Computed values

| Compound | Symmetry | Case | Method | Remark | Result | expt. |
|---|---|---|---|---|---|---|
| Al₂BaGe₂ | I4/mmm | - | r2SCAN meta-GGA | - | imaginary part of the interband dielectric function at 0.5 eV 12; imaginary part of the interband dielectric function at 0.75 eV 5.9; imaginary part of the interband dielectric function at 1 eV 5.2; imaginary part of the interband dielectric function at 1.25 eV 5.6; imaginary part of the interband dielectric function at 1.5 eV 5.3; imaginary part of the interband dielectric function at 2 eV 7.5 | - |
| ScSe₄Te | C2/m | - | r²SCAN+rVV10 | - | elastic constant C11 41.0 GPa; elastic constant C12 21.3 GPa; elastic constant C13 25.8 GPa; elastic constant C22 72.4 GPa; elastic constant C23 26.9 GPa; elastic constant C33 87.0 GPa | - |
| Ni8As2P | C2/m | - | r2SCAN meta-GGA | - | V/N 11.4 Å³ per atom | - |
| Ca2LuRuO6 | C2/m | - | r²SCAN shifted to the HSE06 gap | - | RI at 589 nm (24° from the c axis) 2.39; refractive index for 589 nm light polarised at an angle of 31° to the b-axis 2.44; n (λ = 589 nm, E at 59° to a) 2.45 | - |
| Cu₂GaNi₂ | C2/m | - | r2SCAN meta-GGA | - | imaginary part of the interband dielectric function at 0.5 eV 41; imaginary part of the interband dielectric function at 0.75 eV 21; imaginary part of the interband dielectric function at 1 eV 21; imaginary part of the interband dielectric function at 1.25 eV 19; imaginary part of the interband dielectric function at 1.5 eV 18; imaginary part of the interband dielectric function at 2 eV 13 | - |
| CaSiSr | Pnma | (100) surface plane | r2SCAN meta-GGA | - | VBM depth below vacuum 2.23 eV | - |
| ScSeS | C2/m | - | HSE06 hybrid DFT | - | calculated E_g 0.90 eV | - |
| MgSnO₃ (magnesium metastannate) | Cmcm | - | r²SCAN+rVV10 | - | D_calc 5.93 g/cm³; energy relative to competing phases 147 meV atom⁻¹; cohesive energy 4.98 eV/atom | - |
| BaSiSnZn₂ | I4mm | - | r2SCAN meta-GGA | - | ρλ along the worst axis 46.1 ×10⁻¹⁶ Ω m² | - |
| PtSb₃₂Sn₁₆Zn₁₅ | P4̄ | - | HSEsol | - | D_calc 5.88 g/cm³; energy relative to competing phases 32 meV atom⁻¹ | - |
| VFeZn2 | I4/mmm | - | r2SCAN meta-GGA | - | L* (CIELAB colour) 77; a* coordinate in CIELAB color space -1; CIELAB b* 2; CIE 1976 a,b chroma 3 | - |
| C (carbon) | Fd3̄m | native C interstitial neighboring Al at a substitutional site (Cᵢ–Al_C) | r2SCAN meta-GGA | the host may rearrange around Al_C–C_i(-3) | (2−/3−) thermodynamic transition level above the valence band edge 4.22 eV | - |
| Fe2Rh | P4/mmm | - | r2SCAN meta-GGA | - | V_zz(Rh) 0.47 ×10²¹ V/m²; EFG asymmetry (Rh) 0.00 | - |
| NaAc(TeO3)2 | C2/c | - | r2SCAN meta-GGA | - | Te 5p orbital occupancy per atom 2.0; occupied Te 5p band centre relative to the VBM -4.09 eV; O 2p orbital occupancy per atom 4.9; occupied O 2p band centre relative to the VBM -2.32 eV | - |
| C₁₁H₂₄N₂O₄ | P1 | - | r²SCAN+rVV10 | - | electron effective mass m* 8.70 m_e | - |
| EuH₂ (europium(II) hydride) | Pnma | (001) surface plane, film thickness 13.8 Å | HSE06 hybrid DFT | - | calculated E_g 1.51 eV | bulk EuH2 (Pnma): band gap 1.85 eV (optical absorption) |